Computed values

## Ba3SiO5 [I4/mcm]
DFT-r2SCAN results
remark: without LO-TO splitting
ω_max(Γ): 899 1/cm

## WSn2S2Se4 [#156]
rVV10 results
remark: without LO-TO splitting
ω_max(Γ): 313 1/cm

## Na5Al(PO4)2F2 [#147]
DFT-r2SCAN results
remark: without LO-TO splitting
ω_max(Γ): 1158 1/cm

## dolomite-type CaCo(CO3)2
r²SCAN+U results
remark: without LO-TO splitting
ω_max(Γ): 1422 1/cm

## SiBiSe3 [#162], constrained to the SiBiTe3 lattice
r²SCAN+D3(BJ) results
remark: without LO-TO splitting
ω_max(Γ): 547 1/cm

## ordered Cd0.8Zn0.2Se [#119]
PET-OMAD-S (machine-learned potential) results
remark: without LO-TO splitting
ω_max(Γ): 209 1/cm

## wurtzite CdTe [#186], -1% [0001] uniaxial strain
CHGNet 0.3.0 (machine-learned potential) results
remark: without LO-TO splitting
ω_max(Γ): 107 1/cm
experimental value: unstrained CdTe (F-43m): highest zone-centre phonon 141 cm⁻¹ (Raman scattering)

## Cu3Bi3Te5Se [Cm]
PET-OMAD-S (machine-learned potential) results
remark: without LO-TO splitting
ω_max(Γ): 218 1/cm

## SrF2 [#189]
DFT-PBEsol results
remark: without LO-TO splitting
ω_max(Γ): 386 1/cm
experimental value: SrF2 (fluorite, Fm-3m): highest zone-centre phonon 383 cm⁻¹ (300 K)

## β-SrCN2 [#166]
DFT-r2SCAN results
remark: without LO-TO splitting
ω_max(Γ): 2041 1/cm

## LiBSe2 [#122], under 1.5 GPa
BLYP results
remark: without LO-TO splitting
ω_max(Γ): 564 1/cm

## La4O [#221]
DFT (LDA) results
remark: without LO-TO splitting
ω_max(Γ): 288 1/cm

## α-TiPt, +2.25% [100]/[010] shear strain
BEEF-vdW results
remark: without LO-TO splitting
ω_max(Γ): 243 1/cm

## CrVMo2O6 [#146]
r²SCAN+U results
remark: without LO-TO splitting
ω_max(Γ): 645 1/cm

## BaSrCrTaO6 [F-43m], at 4 GPa
DFT-HSE06 results
remark: not the ground state; without LO-TO splitting
ω_max(Γ): 872 1/cm

## MgSc2Ir [#123]
PET-OMat-S (machine-learned potential) results
remark: without LO-TO splitting
ω_max(Γ): 258 1/cm

## In2Ga2AsP2Sb [#3]
DFT-PBEsol results
remark: without LO-TO splitting
ω_max(Γ): 310 1/cm

## La3TeO7 [Cmcm]
DFT-r2SCAN results
remark: has imaginary modes; without LO-TO splitting
ω_max(Γ): 599 1/cm

## Ba3FeNb2O9 [C2/m]
r²SCAN+U results
remark: without LO-TO splitting
ω_max(Γ): 784 1/cm

## Zr4SSe6Te [P3m1]
rVV10 results
remark: without LO-TO splitting
ω_max(Γ): 289 1/cm

## KInCl3 [#146], -1% (0001) biaxial strain
DFT-PBEsol results
remark: without LO-TO splitting
ω_max(Γ): 249 1/cm

## Y4S3O4 [#38]
DFT-r2SCAN results
remark: without LO-TO splitting
ω_max(Γ): 564 1/cm

## Ru5Ir [#38]
PET-OMat-S (machine-learned potential) results
remark: without LO-TO splitting
ω_max(Γ): 246 1/cm

## In3GaSe2S2 [R3m]
r²SCAN+D3(BJ) results
remark: without LO-TO splitting
ω_max(Γ): 292 1/cm